First-principles data

Formula & Space group & Case & Functional & Result & expt. \\
\hline
(001)-oriented tetragonal Cu2Co surface & I4/mmm & thickness t = 16.5 Å & PBEsol & WF 4.74 eV & - \\
monoclinic holmium sesquioxide (Ho2O3) & C2/m & - & r2SCAN & low-frequency dielectric constant 20.6 & Ho2O3 (cubic, Ia-3): static permittivity = 13.1 (bulk value) \\
ZrTiN2 & R3m & - & LDA & near-Fermi-level density of states (DOS, window half-width ≈ 0.2 eV) 0.403 states/eV per atom; Fermi velocity averaged over the Fermi surface 4.404 10⁵ m/s & - \\
CaCu5-type Cu5Y & P6/mmm & - & r2SCAN & cell volume per atom 14.5 Å^3/atom & volume = 14.81 Å³/atom (diffraction) \\
anatase HfO2 & I41/amd & - & PBEsol & softest optical mode frequency at q = 0 (negative if unstable) 117.5 cm^-1; one-third of the trace of the high-frequency dielectric tensor 4.140; isotropic average of the lattice thermal conductivity tensor at room temperature 16.20 W m⁻¹ K⁻¹; lattice contribution to the thermal conductivity normal to the c axis at room temperature 19.88 W m⁻¹ K⁻¹; mean κ_lat of the monoisotopic crystal at room temperature 16.26 W m⁻¹ K⁻¹; directionally averaged long-wavelength refractive index 2.035 & HfO2 (monoclinic, P21/c): thermal conductivity = 1.67 W/(m K) (311 K); HfO2 (phase not stated): electronic permittivity = 4 (from refractive index squared), thermal conductivity = 1.73 W/(m K) (ceramic), refractive index = 1.95 (infrared) \\
tetragonal molybdenum trichloride oxide (MoOCl3) & P-421m & - & r²SCAN+rVV10 & cell volume per atom 21.7 Å^3/atom & - \\
monoclinic yttrium trichloride (YCl3) & C2/m & 2D sheet, 2-layer & PET-OMAD-S+D3(BJ) (machine-learned potential) & energy of cleavage 0.24 J/m2 & - \\
monoclinic SrP2N4 & C2 & - & r2SCAN & magnetic moment per atom 0.00 μB per atom & - \\
cubic InZn2Lu & Fm-3m & - & r2SCAN & magnetic moment per atom 0.00 μB per atom & - \\
trigonal Ga2GeSb2Te5 & P-3m1 & - & r²SCAN+rVV10 & magnetic moment per atom 0.00 μB per atom & - \\
kusachiite (bismuth cuprate) & - & - & r²SCAN+rVV10 & bulk modulus B0 68 GPa & - \\
Tl2CdBr4 & P21 & - & r²SCAN+rVV10 & calculated density 5.86 g/cc; energy above the convex hull of competing phases 54 meV atom⁻¹; energy of cohesion 2.67 eV atom⁻¹ & - \\
ZrAl2Si & I4/mmm & - & r2SCAN & E_f -0.47 eV atom⁻¹ & - \\
cubic tin antimonide (SnSb) & Fm-3m & constrained to the SnAs lattice & PBE+rVV10L & bulk modulus B0 129 GPa & - \\
tetragonal BeScC & P4/nmm & - & r2SCAN & magnetic moment per atom 0.00 μB per atom & - \\
cubic NbHf3C4 & Pm-3m & - & PBEsol & bulk modulus B0 272 GPa & - \\